| Formula | Space group | Case | lab value | Method | Result |
|---|---|---|---|---|---|
| VRh2Pt6 | C2/m | - | - | r2SCAN meta-GGA | log moment slope with log volume 10.8; hydrostatic bulk modulus 251 GPa |
| Eu2Re2O7 | Ima2 | - | - | r2SCAN meta-GGA | states at the Fermi level per eV per atom of its element (Eu 5d) 0.041; states at the Fermi level per eV per atom of its element (Eu 4f) 3.44; states at the Fermi level per eV per atom of its element (Re 5d) 0.29; states at the Fermi level per eV per atom of its element (O 2p) 0.083 |
| ZnIrTaO6 | P42nm | - | - | r2SCAN meta-GGA | energy above hull 70 meV/atom; cohesive energy 5.57 eV/atom; density 8.87 g/cm³; formation energy with spin-orbit coupling -1.850 eV/atom |
| LiZrPdAl | F-43m | - | - | GGA-PBEsol | volume 15.6 Å³/atom |
| CsNa2Sb | R-3m | - | - | PET-MAD-S 1.6 (machine-learned potential) | bulk modulus 12 GPa |
| Mg2Zn3S2Te3 | R3m | uniaxial strain ε = -2% along [1-100] | - | TASK | theoretical smallest direct gap 1.916 eV |
| MgAu4Zn5 | C2/m | - | - | r2SCAN meta-GGA | shear modulus 22.6 GPa; Young's modulus 63.3 GPa; Poisson ratio 0.40; density 11.8 g/cm³; hydrostatic bulk modulus 106 GPa; universal anisotropy index 3.4 |
| Y2Ni3GaSn4 | P-4m2 | - | - | r2SCAN meta-GGA | permittivity at 633 nm (ε1) 0.81; permittivity at 633 nm (ε2) 20 |
| orthorhombic SrHfO3(010) deposited on cubic SrTiO3(100) | - | - | - | r2SCAN+rVV10 | work of separation 3.04 J/m²; shortest distance across 1.95 Å; interface dipole -2.71 eV |
| Lu4Zr3O12 | P-1 | - | - | r2SCAN meta-GGA | highest polar longitudinal frequency 713 cm-1 |
| BaTiSe3 | P3m1 | +1.5% shear deformation between [0001] and [11-20] | unstrained BaTiSe3 (P31c): band gap = 0.2 eV (lowest absorption edge in polarised infrared transmission) | optB88-vdW | theoretical smallest direct gap 0.612 eV |
| Fe3Co2Al3 | R3m | at 6 GPa | - | BEEF-vdW | net magnetic moment 0.42 μB/atom |
| Be2SeS | I-42d | - | - | GW (G₀W₀@r2SCAN) | theoretical band gap 4.48 eV |
| Ti5WIn2 | I4/mmm | - | - | r2SCAN meta-GGA | shear modulus 61.1 GPa; Young's modulus 158 GPa; Poisson ratio 0.29; density 7.63 g/cm³; hydrostatic bulk modulus 127 GPa; universal anisotropy index 0.29 |
| K3CeNp2Se6 | C2/m | - | - | HSE06 hybrid DFT | theoretical least direct gap 1.96 eV |
| delafossite PtCoO2(01-12) deposited on trigonal Ta2C(01-11) | - | - | - | r2SCAN+rVV10 | work of separation 3.19 J/m²; shortest distance across 2.00 Å; contact potential 0.42 eV |